Simulation summary

1T-nickel ditelluride / r2SCAN+rVV10 / volume: 22.6 Å³ per atom [experimental value: volume = 22.94 Å³/atom (diffraction)]
CsK2CdCl5 (Immm) / r2SCAN+rVV10 / volume: 30.9 Å³ per atom
KFeCl2F (P4/mmm) / r2SCAN+U / volume: 20.6 Å³ per atom
orthorhombic AlAgTa (No. 74) / EAM (force field) / volume: 17.4 Å³ per atom
AuCu2SbS4 (I-42m) / PET-MAD-S 1.6 (machine-learned potential) / volume: 20.6 Å³ per atom
rhombohedral Bi3InSb6 (No. 166) / r2SCAN+rVV10 / volume: 30.2 Å³ per atom
BaNi2P4 (Fddd) / r²SCAN / volume: 17.4 Å³ per atom
orthorhombic MoV2Si6 (No. 21) / r²SCAN / volume: 12.8 Å³ per atom
orthorhombic AlTa3C (No. 63) / HSE06 / volume: 14.7 Å³ per atom
Pb2HfTiO6 (Imm2), at 12 GPa / HISS+SOC / volume: 12.8 Å³ per atom
rhombohedral PbZnF6 (No. 148) / HSE06 / volume: 15.1 Å³ per atom [experimental value: volume = 13.86 Å³/atom (diffraction)]
tetragonal LiPt4Cd3 (No. 139) / PBEsol / volume: 15.9 Å³ per atom